{"compound": "cubic Na3SbSe4", "space_group": "I-43m", "method": "DFT-r2SCAN", "length of lattice vector a [Å]": 7.489, "density ρ [g/cm³]": 4.006, "average nearest-neighbour interatomic distance [Å]": 2.711, "minimum distance from Sb to its nearest neighbors [Å]": 2.493, "maximum first-shell bond length around antimony [Å]": 2.493, "measured": "a = 7.501 Å (cubic, synchrotron powder XRD)"}
{"compound": "zinc-blende GaP", "space_group": "F-43m", "system": "(110) surface", "method": "DD-RSH-CAM, with the vacuum from r2SCAN+rVV10", "surface ionization energy (IE) calculated with the DD-RSH-CAM hybrid functional [eV]": 5.78, "depth of the DD-RSH-CAM conduction band minimum below the vacuum level [eV]": 3.44, "measured": "surface ionisation energy 5.95 eV ((110) face), surface electron affinity 3.45 eV (single crystal, (110) face, cleaved surface, approximate preliminary value, photoemission)"}
{"compound": "RbClO2", "space_group": "Cmcm", "method": "DD-r2SCANH with spin-orbit coupling", "offset of the lowest direct gap above the band gap computed with DD-r²SCANH [eV]": 0.38}
{"compound": "4H polytype of SiC containing 10^20.7 Al dopant atoms/cm³ after 2200 °C growth in a 10^−4 bar hydrogen ambient with anion share 0.9 followed by annealing at 1250 °C", "method": "VASP (PBEsol with hybrid band edges)", "remark": "hydrogen from H2 or its compound with the anion, whichever gives it the lower chemical potential", "log10 of the hole concentration in cm⁻³": 18.39, "acceptor ionization energy [eV]": 0.354, "log₁₀ of the solubility C_sol in cm⁻³": 20.34, "solute supersaturation Δμ [eV]": 0.288}
{"compound": "Ga5P4As", "space_group": "R3m", "method": "GFN1-xTB (tight binding)", "elastic stiffness coefficient c44 [GPa]": 33.40}
{"compound": "Cd2SrBa", "space_group": "Fm-3m", "method": "DFT-PBE", "magnetization M [μB per atom]": 0.00}
{"compound": "γ-MoC", "system": "pressurized to 2.5 GPa", "method": "DFT-PBE", "DOS near E_F (about ±0.2 eV) [states/eV per atom]": 0.210, "average band velocity magnitude at E_F [10⁵ m/s]": 5.616}
{"compound": "BeMn2N2", "space_group": "I4/mmm", "method": "DFT-r2SCAN", "energy relative to competing phases [meV atom⁻¹]": 240}